* Cs2KAs (P6_3/mmc, no. 194): r2SCAN+rVV10 ρ_calc 3.68 g/cm³, energy relative to competing phases -6 meV per atom, cohesive energy Ec 1.86 eV atom⁻¹
* Fr2NiPdF6 (P4/mmm, no. 123): r2SCAN+U ρ_calc 7.42 g/cm³, energy relative to competing phases 55 meV per atom
* KBi2CuS4 (Cmcm): r2SCAN+rVV10 net spin moment 0.0 μB per atom
* Zr5Sb3As (P6_3/mcm, no. 193): DFT-r2SCAN V/N 21 Å3/atom
* neltnerite (CaMn6SiO12): r2SCAN+U (remark: the magnetic order is undecided) maximum local magnetic moment 3.43 Bohr magnetons, Js 1.31 T
* Zr2Bi2P (P-3m1, no. 164): DFT-PBE net spin moment 0.0 μB per atom
* ordered Rb0.75Li0.25I (Pm-3m, no. 221): DFT-r2SCAN hole eff. mass (directional harmonic avg.) 1.069 m0
* famatinite Cu3SbS4 (I-42m), +2.25% shear strain between [110] and [001]: DFT-PBEsol density of states N(E) averaged over approximately EF ± 0.2 eV 0.268 states/eV per atom, strain energy per atom 1.176 meV per atom, shear stress τ 0.872 GPa
* B2 AuZn: DFT-r2SCAN ρ_calc 13.93 g/cm³, energy relative to competing phases 14 meV per atom, cohesive energy Ec 2.64 eV atom⁻¹, DOS at the Fermi level 0.23 per eV per atom
* ScInGa4Al2N8 (I-4m2, no. 119): DFT-PBE V/N 12 Å3/atom
* ZnNiF6 (P-31c, no. 163): DFT-HSE06 computed band gap Eg 4.1 eV
* Ca8Si19O40F12 (P1, no. 1): r2SCAN, of the electrons alone, at long wavelengths RI 1.505, birefringence magnitude 0.010
* rock-salt CaS (Fm-3m, no. 225), +1.2% [001] uniaxial strain: PET-OMAD-S (machine-learned potential) V/N 23 Å3/atom; vs lab value: unstrained CaS (Fm-3m): volume 23.03 Å³/atom (diffraction)
* NiAs-type PdTe, -2.4% [0001] uniaxial strain: DFT-PBEsol phonon-limited in-plane resistivity ρab at 300 K 23.01 μΩ·cm, c-axis ρe-ph at 300 K 16.15 μΩ·cm, electron-phonon coupling constant λ 0.649, electron mean free path at 300 K 5.634 nm; vs lab value: unstrained PdTe (NiAs-type hexagonal, P63/mmc): resistivity 61.7 μΩ cm (single crystal, 300 K, four-probe resistivity); unstrained PdTe (P63/mmc): electron–phonon coupling constant 0.7 (polycrystal, by McMillan's formula, McMillan formula from Tc and a Debye temperature of 200 K)
* hexagonal close-packed Sr: PET-MAD-S 1.6 (machine-learned potential) V/N 57 Å3/atom; vs lab value: Sr (Fm-3m): volume 56.32 Å³/atom (diffraction)
* LiNb2Te4 (P-3m1, no. 164): r2SCAN+D4 net spin moment 0.0 μB per atom